| Element | Electron affinity (eV) |
|---|---|
| boron | 0.28 |
| carbon | 1.26 |
| nitrogen | unbound |
| oxygen | 1.46 |
| fluorine | 3.40 |
| neon | unbound |
| sodium | 0.55 |
| magnesium | unbound |
| aluminum | 0.43 |
| silicon | 1.39 |